First-principles data

## hexagonal LaNi2 (space group P6/mmm, No. 191)
CHGNet 0.3.0 (machine-learned potential) results
volume: 18.9 Å³/atom
measured: LaNi2 (Fd-3m): volume = 15.86 Å³/atom (diffraction)

## TlInSe2 (space group P63/mmc)
r2SCAN results
volume: 27.3 Å³/atom
measured: TlInSe2 (I4/mcm): volume = 27.77 Å³/atom (diffraction)

## hexagonal ZrMoN2 (space group P-6m2, No. 187)
PBEsol results
volume: 10.7 Å³/atom

## orthorhombic K2Pd3Se4 (space group Fddd, No. 70), non-spin-polarized
r2SCAN results
volume: 25.8 Å³/atom

## SnSiO4 (space group I-4)
PET-OMAD-S (machine-learned potential) results
volume: 17.8 Å³/atom

## tetragonal BaSrRu2O6 (space group I4/mmm, No. 139)
r2SCAN results
volume: 12.6 Å³/atom

## orthorhombic RhSbO4 (space group Pnc2, No. 30)
r2SCAN results
volume: 11.0 Å³/atom

## zinc-blende ZnO
MACE-MPA-0+D3(BJ) (machine-learned potential) results
volume: 12.2 Å³/atom
measured: ZnO (P63mc): volume = 11.90 Å³/atom (293 K, diffraction)